r²SCAN+U predicts that CaNiSc4O8 [R3m] has an antiferromagnetic transition temperature of 11 K, a magnetic transition temperature (MFA) of 15 K, a Weiss constant θ of -15 K, a bandwidth of the spin-wave dispersion of 3.8 meV, a maximum magnon velocity v_max of 2.9 km/s and a minimum spin-wave velocity of 1.5 km/s.
r²SCAN+U gives triclinic Ba2Co(AsO4)2 [P-1] an antiferromagnetic transition temperature of 0.42 K, a magnetic transition temperature (MFA) of 2.2 K, a Weiss constant θ of -2.1 K, a bandwidth of the spin-wave dispersion of 0.39 meV and a maximum magnon velocity v_max of 0.27 km/s.
r2SCAN predicts that monoclinic silver chromium tantalum sulfide Ag2Cr3TaS8 [P2/m] has an antiferromagnetic transition temperature of 92 K, a magnetic transition temperature (MFA) of 153 K, a Weiss constant θ of 46 K, a bandwidth of the spin-wave dispersion of 36 meV, a maximum magnon velocity v_max of 7.3 km/s and a minimum spin-wave velocity of 1.8 km/s.
r²SCAN+U gives tetragonal strontium manganese tin oxide Sr2MnSnO6 [P4/mmm] an antiferromagnetic transition temperature of 22 K, a magnetic transition temperature (MFA) of 60 K, a Weiss constant θ of -54 K, a bandwidth of the spin-wave dispersion of 14 meV and a maximum magnon velocity v_max of 3.7 km/s.
r2SCAN gives tetragonal intermetallic Hf2FeAu [P4/mmm] an antiferromagnetic transition temperature of 711 K, a magnetic transition temperature (MFA) of 945 K, a Weiss constant θ of 757 K and a bandwidth of the spin-wave dispersion of 374 meV.
r²SCAN+U predicts that orthorhombic cadmium gallium chromium oxide CdGaCrO4 [Imma] has an antiferromagnetic transition temperature of 26 K, a magnetic transition temperature (MFA) of 47 K, a Weiss constant θ of 24 K, a bandwidth of the spin-wave dispersion of 15 meV, a maximum magnon velocity v_max of 1.6 km/s and a minimum spin-wave velocity of 0.87 km/s.
r2SCAN predicts that tetragonal intermetallic Sc2InGa [P4/mmm] has an antiferromagnetic transition temperature of 138 K, a magnetic transition temperature (MFA) of 221 K and a Weiss constant θ of 184 K.
r²SCAN+U+rVV10 gives orthorhombic molybdenum(V) fluoride [Pbcm] an antiferromagnetic transition temperature of 5.1 K, a magnetic transition temperature (MFA) of 38 K, a Weiss constant θ of -38 K, a bandwidth of the spin-wave dispersion of 20 meV, a maximum magnon velocity v_max of 8.5 km/s and a minimum spin-wave velocity of 0.75 km/s.
r²SCAN+U gives monoclinic Li2MnO3 an antiferromagnetic transition temperature of 23 K, a magnetic transition temperature (MFA) of 37 K, a Weiss constant θ of 34 K, a bandwidth of the spin-wave dispersion of 9.6 meV, a maximum magnon velocity v_max of 0.60 km/s and a minimum spin-wave velocity of 0.21 km/s. Experiment gives it a Néel temperature of 36.5 K (roughly, by magnetisation, on a single crystal) and a Curie-Weiss temperature of -44 K (from the magnetic susceptibility, on a polycrystal).
r²SCAN+U gives tetragonal zinc nickel fluoride ZnNi2F6 [P42/mnm] an antiferromagnetic transition temperature of 26 K, a magnetic transition temperature (MFA) of 42 K, a Weiss constant θ of -46 K, a bandwidth of the spin-wave dispersion of 11 meV, a maximum magnon velocity v_max of 3.6 km/s and a minimum spin-wave velocity of 2.2 km/s.
r²SCAN+U predicts that rhombohedral cerium cobalt fluoride CeCoF6 [R-3m] has an antiferromagnetic transition temperature of 9.4 K, a magnetic transition temperature (MFA) of 12 K, a Weiss constant θ of 9.3 K and a bandwidth of the spin-wave dispersion of 4.2 meV.
r²SCAN+U+rVV10 gives tetragonal thallium manganese chloride Tl3MnCl5 [I4/mcm] an antiferromagnetic transition temperature of 5.1 K, a magnetic transition temperature (MFA) of 7.5 K, a Weiss constant θ of -7.5 K, a bandwidth of the spin-wave dispersion of 0.78 meV, a maximum magnon velocity v_max of 0.44 km/s and a minimum spin-wave velocity of 0.34 km/s.
r2SCAN predicts that orthorhombic magnesium manganese titanium oxide Mg14MnTiO16 [Pmmm] has an antiferromagnetic transition temperature of 116 K, a magnetic transition temperature (MFA) of 273 K, a Weiss constant θ of -227 K, a bandwidth of the spin-wave dispersion of 81 meV and a maximum magnon velocity v_max of 18 km/s.
r²SCAN+U predicts that Co2As2O7 [Cm] has an antiferromagnetic transition temperature of 23 K, a magnetic transition temperature (MFA) of 35 K, a Weiss constant θ of -35 K, a bandwidth of the spin-wave dispersion of 6.1 meV, a maximum magnon velocity v_max of 2.6 km/s and a minimum spin-wave velocity of 1.7 km/s.
r²SCAN+U predicts that orthorhombic iron(III) arsenate [Pmn21] has an antiferromagnetic transition temperature of 136 K, a magnetic transition temperature (MFA) of 226 K, a Weiss constant θ of -312 K, a bandwidth of the spin-wave dispersion of 26 meV, a maximum magnon velocity v_max of 11 km/s and a minimum spin-wave velocity of 5.2 km/s.
r²SCAN+U predicts that monoclinic CsMnPO3F3 [P21] has an antiferromagnetic transition temperature of 8.3 K, a magnetic transition temperature (MFA) of 37 K and a Weiss constant θ of 36 K.